Computed values

Within r²SCAN, FePd3Zn2 (P4/mmm) is found to have a DOS(EF) of 0.45 per eV per atom.

Within r2SCAN shifted to the HSE06 gap, MgMoO4 (I41/amd) is found to have a no(589 nm) of 2.03 and a n (E ∥ c, λ = 589 nm) of 2.11. In experiments on MgMoO4 (C2/m), the refractive index is 1.82 (powder, at 589 nm, least principal value, grain immersion in white light).

Within r²SCAN, Li₄SBr₂ (P4₁22) is found to have an average QTAIM charge of Li of 0.90 e, an average QTAIM charge of S of -1.74 e and an average QTAIM charge of Br of -0.92 e.

TlSnBr₅ (C2/c) was studied in r2SCAN+rVV10, where its calculated minimum direct band gap equals 1.81 eV and its calculated Eg^SOC equals 1.77 eV.

Within r2SCAN+U, Ag₃FeBr₂F₆ (C2) is found to have an electric field gradient Vzz at Fe of 1.93 ×10²¹ V/m², a ηQ(Fe) of 0.36, an electric field gradient Vzz at Br of 21.4 ×10²¹ V/m², a ηQ(Br) of 0.86, a Br NQCC (absolute value) of 160 MHz and a highest-frequency Br NQR line of 89.1 MHz.

Within r2SCAN + spin-orbit coupling, La(SeO₄)Cl (C2/m) is found to have a valence-band spin splitting Δv of 0.00 meV, a valence-band spin-splitting coefficient α of 0.00 eV Å, a SOC-induced conduction-band spin splitting of 0.00 meV and a linear spin-splitting coefficient of the conduction band of 0.00 eV Å.

SiAt₄O₁₂ (P-1) was studied in r²SCAN, where its 3p-projected electron count per Si site in the occupied bands equals 0.8, its occupied Si 3p band center relative to the valence band maximum equals -5.50 eV, its 6p-projected electron count per At site in the occupied bands equals 2.0, its occupied At 6p band center relative to the valence band maximum equals -5.44 eV, its 2p-projected electron count per O site in the occupied bands equals 4.9 and its occupied O 2p band center relative to the valence band maximum equals -2.69 eV.

TiPd₅Cu₂ (I4/mmm) was studied in r²SCAN, where its Cu NQCC (absolute value) equals 0.990 MHz and its highest-frequency Cu NQR line equals 0.495 MHz.

the (221) PdInSn surface (Cmce) was studied in r²SCAN, where its E_vac − EF equals 4.35 eV.

C₆H₄PbS₂ (P2₁/c) was studied in r2SCAN+rVV10, where its atomic volume equals 12.8 Å³/atom. In experiments on C6H4PbS2 (P21/c), the volume is 13.05 Å³/atom (293 K, diffraction).

Sr₄MgGa₂ (R-3m) was studied in r²SCAN, where its d ln M/d ln V equals 0.62 and its bulk modulus −V(∂P/∂V) equals 23.5 GPa.

Rh₂PtGa₃ (P-3m1) was studied in r²SCAN, where its local magnetic moment on Pt equals 0.08 μB.